First-principles data

crystal	space group	system	theory	remark	result	experiment
trigonal ZnRe₂O₈ (zinc perrhenate)	P-3m1, no. 164	-	r2SCAN+rVV10	-	E_above_hull 0.0 meV per atom; cohesive energy of the solid 5.42 eV atom⁻¹; ρ 5.54 g/cm³; energy of formation including the spin-orbit interaction -1.727 eV atom⁻¹	ZnRe2O8 (phase not stated): density 5.46 g/cm³
Ni4RhPt5	P4/mmm	-	r2SCAN meta-GGA	-	N_3d(E_F) of Ni in states/(eV·Ni atom) 1.24; N_4d(E_F) of Rh in states/(eV·Rh atom) 1.33; N_5d(E_F) of Pt in states/(eV·Pt atom) 0.55	-
tetragonal ZnF₂(100) on top of orthorhombic Rb₂PtS₂(001), coincidence cell 2	-	-	r2SCAN+rVV10	-	work of separation 0.379 J/m^2; shortest interatomic distance across the interface 2.71 Å; interface dipole Δ 2.61 eV	-
tetragonal MgFeRuP₂	I-4m2, no. 119	-	r2SCAN meta-GGA	-	CIELAB lightness L* 71; CIELAB a* 2; colour coordinate b* 4; CIE 1976 a,b chroma 5	-
tetragonal Zr₂Pt₉Ag	P4/mmm, no. 123	-	r2SCAN meta-GGA	-	formation enthalpy -0.77 eV atom⁻¹	-
orthorhombic Bi₃TiO₇	C222₁, no. 20	-	r2SCAN meta-GGA	-	volume 14.0 Å3/atom	-
triclinic AuSeO₃	P-1, no. 2	-	r2SCAN+rVV10	-	modulus of rigidity 15.2 GPa; modulus of elasticity in tension 39.3 GPa; Poisson's ratio ν 0.29; ρ 7.07 g/cm³; modulus of hydrostatic compression 26.8 GPa; universal anisotropy index (5G_V/G_R + K_V/K_R − 6) 3.2	-
CsMoO3(IO3)	Pna21	-	r2SCAN meta-GGA	-	electron Fröhlich coupling constant 6.16; valence-band Fröhlich constant 6.11; average LO phonon energy 48 meV	-
hexagonal La₃CuSnSe₇	P6₃, no. 173	-	r2SCAN+rVV10	-	average Bader volume of La 21.7 Å^3; average Bader volume of Cu 15.1 Å^3; average Bader volume of Sn 19.0 Å^3; average Bader volume of Se 30.7 Å^3	-
monoclinic AgZnPO₄ (silver zinc phosphate)	P2₁/c, no. 14	at 300 K	r2SCAN meta-GGA	-	median group velocity v_g of the heat carriers 1.7 km s⁻¹	-
Ga7AlSb8	F-43m	Sb on Ga's site, site 4a at 0 0 0	HSE06 hybrid DFT	further charges may be stable	ZPL (e⁻ capture at q = +2) 0.48 eV; Franck–Condon relaxation energy on electron trapping by the +2 charge state 0.13 eV; mean phonon energy of the q → q − 1 electron-capture transition with q = +2 18 meV; lower limit on the Huang–Rhys factor for electron capture by a center of charge +2 7.5; classical electron capture barrier for charge state +2 0.23 eV; luminescence band maximum for radiative capture of an electron by the defect with charge +2 0.35 eV	-
monoclinic Ni₃Sn₄	C2/m, no. 12	-	r2SCAN meta-GGA	-	ω_max 244 cm-1; phonon band center 143 cm-1; first-moment Debye temperature 274 K; width of the largest phonon bandgap 14 cm-1; energy of zero-point lattice vibrations 26.6 meV per atom; mass-specific isochoric heat capacity at 298 K 0.257 kJ/(kg K)	-
spinel magnesium scandium selenide	Fd-3m, no. 227	-	r2SCAN meta-GGA	-	conduction-band effective mass 0.58 m_e	-
tetragonal Ta₄GaSi	I422, no. 97	-	DFT (PBEsol)	without LO-TO splitting	ω_max(Γ) 396 cm-1	-
cubic NiCo₂S₄ (nickel cobalt sulphide)	Fd-3m, no. 227	-	r2SCAN meta-GGA	-	one-dimensional rms displacement of Ni atoms at 298 K 0.071 Å; one-dimensional rms displacement of Co atoms at 298 K 0.068 Å; one-dimensional rms displacement of S atoms at 298 K 0.070 Å	-
cubic Zn₃CdSe₄	P-43m, no. 215	-	SCAN0	-	calculated bandgap energy 3.01 eV	Zn3CdSe4 (alloy, F-43m): band gap 2.46 eV (film, 15 K, photoluminescence)
orthorhombic BaAg₂SiSe₄	I222, no. 23	-	r2SCAN+rVV10	-	mass-specific isochoric heat capacity at 298 K 0.270 kJ/(kg K)	-
triclinic C₁₁H₁₁CdN₃O₈	P-1, no. 2	-	r2SCAN+rVV10	-	average Bader volume of Cd 15.0 Å^3; average Bader volume of C 9.3 Å^3; average Bader volume of O 16.2 Å^3; average Bader volume of N 11.4 Å^3; average Bader volume of H 4.1 Å^3	-
tetragonal HoSF	P4/nmm, no. 129	at 300 K	r2SCAN meta-GGA	-	single-grain lattice thermal conductivity κ_l (a axis, 100 nm grain) 4.0 W/mK; intragrain lattice thermal conductivity along b for a grain size of 100 nm 4.0 W/mK; intragranular κ_lat along the c axis (grain size 100 nm) 2.9 W/mK	-
orthorhombic Mg₂RhBi₅	Cmcm, no. 63	-	r2SCAN+rVV10	-	CIELAB lightness L* 82; CIELAB a* 2; colour coordinate b* 0.00; CIE 1976 a,b chroma 2	-
monoclinic Sc₃MgC	C2/m, no. 12	-	r2SCAN meta-GGA	-	volume 20.1 Å3/atom	-
tetragonal ZnIn₂GeN₄	I-42m, no. 121	-	r2SCAN shifted to the HSE06 gap	-	n(E ⊥ c) at 589 nm 2.60; refractive index along the c axis at 589 nm 2.68	-
monoclinic Cs₂Li₂NiF₆	C2/m, no. 12	-	r2SCAN+U shifted to the HSE06 gap	-	n(0) 1.53; electronic dielectric constant 2.35; real refractive index (589 nm) 1.54; Δn(λ → ∞) 0.014; refractive-index anisotropy at 589 nm 0.015; Abbe number 83	-
monoclinic Y₄NiPd₂PtAs₄	Pm, no. 6	-	DFT (PBEsol)	-	volume 19.0 Å3/atom	-